Computed values

* Ca1 H1 Mg1 P1 (No. 166), -1% biaxial strain in the (11-20) plane: MACE-MPA-0 (machine-learned potential) lowest ω_opt(Γ) (< 0 if imaginary) 117.7 cm^-1
* Rb2PbS3 (C2/m): r²SCAN net magnetization 0.00 μB/atom
* Ag2 Au2 Ca1 (No. 139): r²SCAN shear modulus μ 16.7 GPa, Young's modulus (Y) 46.8 GPa, Poisson's ratio 0.40, crystal density 10.1 g/cm^3, B 78.9 GPa, universal anisotropy factor A_U 6.1
* trigonal Se (P3121), +1% uniaxial strain along [0001]: rev-vdW-DF2 volume 25.6 Å^3/atom; vs expt.: unstrained Se (P3121): volume 26.10 Å³/atom (diffraction)
* In1 Rh3 Zr2 (No. 164): r²SCAN theoretical E_gap 0.00 eV
* YCu3I6 (Pmn21): HSE theoretical E_gap 2.70 eV
* Ca1 Ga1 Ni2 (No. 194): r²SCAN E_f -0.38 eV/atom
* Rb2LiPbF6 (R-3m): r2SCAN shifted to the HSE06 gap ordinary refractive index at 589 nm 1.53, real part of the refractive index for E ∥ c at 589 nm 1.55